| formula | symmetry | case | experiment | method | volume [Å³ per atom] |
|---|---|---|---|---|---|
| intermetallic ThRu₂ | Fd-3m, No. 227 | - | volume 18.67 Å³/atom (diffraction) | r2SCAN+rVV10 | 18.4 |
| magnesium beryllium nitride (MgBe₂N₂) | P-3m1, No. 164 | +1% uniaxial strain parallel to [0001] | unstrained MgBe2N2 (P-3m1): volume 7.70 Å³/atom (diffraction) | PBEsol | 7.7 |
| GaBP2 | R3m | +1.5% uniaxial strain along [11-20] | - | PBEsol | 15.8 |
| intermetallic BaSr₂Ca | Fm-3m, No. 225 | - | - | r²SCAN | 53.8 |